Sr2CaGa2As4 (C2/m, No. 12) / DFT (r2SCAN) / mean Ga-site bond distance (CN = 4): 2.540 Å
Sc6S5 (C2/m, No. 12) / DFT (r2SCAN) / calculated Eg: 0.00 eV
LiSr2InB4O10 (P21/c, No. 14) / r²SCAN shifted to the HSE06 gap / refractive index n (λ → ∞): 1.68 / ε∞: 2.83 / optical constant n at 589 nm: 1.70 / birefringence in the long-wavelength limit: 0.076 / optical birefringence at 589 nm: 0.079 / constringence: 65
RbCoSbF6 (P3, No. 143) / r²SCAN+U / μ_0M_s: 0.23 T
SmPd2Al3 (P6/mmm, No. 191) / DFT (LDA) / unit-cell parameter a: 5.334 Å / lattice parameter c: 4.150 Å; vs lab value: a = 5.413, c = 4.2 Å (diffraction)
Ba4O3 (P-43m, No. 215), +1.2% (111) biaxial strain / DFT-PBEsol (remark: without LO-TO splitting) / highest optical phonon frequency at Γ: 328 1/cm
NaBr·H2O (Pmma, No. 51) / r²SCAN+rVV10 / Vzz(Na): -1.39 ×10²¹ V/m² / Na-site field-gradient asymmetry parameter: 0.08 / Na NQCC (absolute value): 3.49 MHz / maximum sodium nuclear quadrupole resonance (NQR) frequency: 1.74 MHz / Vzz(O): -14.3 ×10²¹ V/m² / O-site field-gradient asymmetry parameter: 0.78
Ba2Sn2Sb2P (C2/m, No. 12) / r²SCAN+rVV10 / perceptual lightness L*: 71 / colour parameter a*: 1 / colour coordinate b*: -8 / CIELAB chroma: 8
T-YTaO4, electrons / r²SCAN + spin-orbit coupling / Seebeck coefficient (1e+18 cm⁻³ doping, 300 K): -725 μV K⁻¹ / Seebeck coefficient (1e+19 cm⁻³ doping, 300 K): -527 μV K⁻¹ / Seebeck coefficient (1e+20 cm⁻³ doping, 300 K): -329 μV K⁻¹ / Seebeck coefficient (1e+21 cm⁻³ doping, 300 K): -135 μV K⁻¹
Zn3TeSe2 (Cc, No. 9) / AMSET without the carriers' screening of phonons (r²SCAN's bands fitted to HSE06's, with spin-orbit coupling) / AMSET-calculated hole mobility μh at 900 K: 10 cm2/V·s / AMSET-calculated p-type power factor maximized over carrier concentration at 900 K: 11.7 μW/(cm K²) / AMSET thermopower at 900 K for 10¹⁹ cm⁻³ hole doping: 454 μV K⁻¹ / figure of merit zT at 900 K and optimal hole doping, using an assumed value of κl: 0.70 / hole mobility μh at 900 K along the second-highest-mobility axis (AMSET): 9 cm2/V·s / hole POP scattering rate at 900 K (undoped crystal): 209.2 per ps
Th2OsGe (P21/m) / r²SCAN+rVV10 / surface energy of the most stable facet and termination: 1.26 J m-2 / WF of the most easily formed facet in its most stable termination: 2.87 eV
MoPt (P4/mmm) / DFT-PBEsol / resistivity–mean free path product in the basal plane: 5.860 10⁻¹⁶ Ω m² / ρ0λ along c: 8.441 10⁻¹⁶ Ω m²
Ti3NiIr2Zn2Al (Amm2, No. 38) / DFT (r2SCAN) / Vzz(Ni): 5.24 ×10²¹ V/m² / Ni-site field-gradient asymmetry parameter: 0.10 / Ni NQCC (absolute value): 20.5 MHz / maximum nickel nuclear quadrupole resonance (NQR) frequency: 10.3 MHz / Vzz(Zn): 3.80 ×10²¹ V/m² / Zn-site field-gradient asymmetry parameter: 0.33
Hf3Si2 (P4/mbm), -3% biaxial strain in the (110) plane, other dimensions held / DFT (r2SCAN) / lowest zone-center optical phonon frequency (negative if imaginary): 105.2 1/cm
SrCaGa4O8 (Imm2, No. 44) / DFT (r2SCAN) / bulk elastic modulus: 92 GPa
beta-Cu2V2O7 (C2/c, No. 15) / r²SCAN+U / average volume per atom: 13.3 Å³/atom; vs lab value: volume = 13.30 Å³/atom (diffraction)
Ca2Pt3AuZn4 (P-4m2, No. 115) / DFT (r2SCAN) / optical absorption per unit volume of a small spherical particle in water between 400 and 700 nm: 22 μm²/μm³ / optical absorption per unit volume of a small spherical particle in water between 700 and 1350 nm: 4.7 μm²/μm³
Sc2ZrSi2 (P4/mbm, No. 127) / DFT (r2SCAN) / ε2 at 0.5 eV excluding the intraband (Drude) term: 63 / ε2 at 0.75 eV excluding the intraband (Drude) term: 57 / ε2 at 1 eV excluding the intraband (Drude) term: 31 / ε2 at 1.25 eV excluding the intraband (Drude) term: 15 / ε2 at 1.5 eV excluding the intraband (Drude) term: 14 / ε2 at 2 eV excluding the intraband (Drude) term: 13
Pd3P2Se6S2 (P-3m1) / r²SCAN + spin-orbit coupling (remark: The undoped crystal's own electrons and holes change the coefficient by 10 μV/K or more up to 10¹⁸ per cm³ at 900 K, and the second set's often at heavier doping and lower temperature too. Those values hang on the gap, and on giving electrons and holes the same relaxation time. r2SCAN usually makes a gap too narrow. HSE06 gives these bands a gap of 2.07 eV) / intrinsic Seebeck coefficient at 900 K: -584 μV K⁻¹
Ca2MgWO6 (P21/c) / hybrid DFT (HSE06) / calculated Eg: 4.87 eV
Co20Os2ZnB6 (Fm-3m, No. 225) / revTPSS / enthalpy of formation: -0.17 eV atom⁻¹
Na4MgTeO6 (C2, No. 5), v_O, multiplicity 4, Wyckoff letter c, fractional position 0.23, 0.48, 0.3 / r²SCAN with HSE06 band edges (remark: further charges may be stable) / transition level ε(+1/+2) measured from the VBM: 1.96 eV / transition level ε(+1/+2) measured down from the CBM: 2.64 eV / transition level ε(0/+1) measured from the VBM: 2.48 eV / transition level ε(0/+1) measured down from the CBM: 2.13 eV
LaRh(010)/Ba2NF(10-14) / r²SCAN+rVV10 / minimum atom–atom distance between film and substrate: 2.46 Å / interface dipole barrier: 1.74 eV
crystalline AgW on amorphous Al2O3 / DFT (r2SCAN) (remark: a learned potential made the glass) / separated-electrode WF: 4.038 eV / work of adhesion Wad for rigid separation: 1.834 J m-2
BaPb2IF5 (P4/nmm, No. 129) / hybrid DFT (HSE06) / ε∞: 3.69 / RI: 1.92 / optical birefringence: 0.129 / sub-bandgap reflectance: 0.100 / electronic polarisability: 20.7 Å³ per formula unit
InGa2B2Bi5 (R3m, No. 160) / MACE-MPA-0 (machine-learned potential) / bulk elastic modulus: 43 GPa
VMoN2 (P63/mmc, No. 194) / DFT (r2SCAN) / reflectance (λ = 450 nm): 41 % / reflectance (λ = 550 nm): 46 % / reflectance (λ = 633 nm): 47 % / reflectance (λ = 650 nm): 49 %
MgInTiCl6 (Cc, No. 9) / r²SCAN+U+rVV10 / VB effective density of states at room temperature: 3.1e+20 per cm³ / splitting between the top valence band and the next same-spin band: 0.00 eV / absolute VBM↑–VBM↓ separation: 0.13 eV
ScZr2VN4 (Cmmm, No. 65) / DFT (r2SCAN) / crystal density: 6.15 g/cm^3 / energy of cohesion: 6.75 eV atom⁻¹ / DOS(EF): 0.209 per eV per atom
F-43m InP(110) on P3m1 CuScS2(11-20) / r²SCAN+rVV10 with HSE06 band edges / valence band offset Ev(InP) − Ev(CuScS2): -0.30 eV / conduction band offset Ec(InP) − Ec(CuScS2): -0.77 eV
Au(001) coating on ReB2(11−20) (rhenium diboride type) / r²SCAN+rVV10 / work of separation: 3.23 J m-2 / min(W_sep, 2γ_metal): 2.79 J m-2 / Young contact angle θY: 0 ° / equilibrium interface separation deq: 1.99 Å
CaO2 (Cmcm, No. 63), -1.5% (001) biaxial strain / DFT-PBEsol / lowest zone-center optical phonon frequency (negative if imaginary): -37.91 1/cm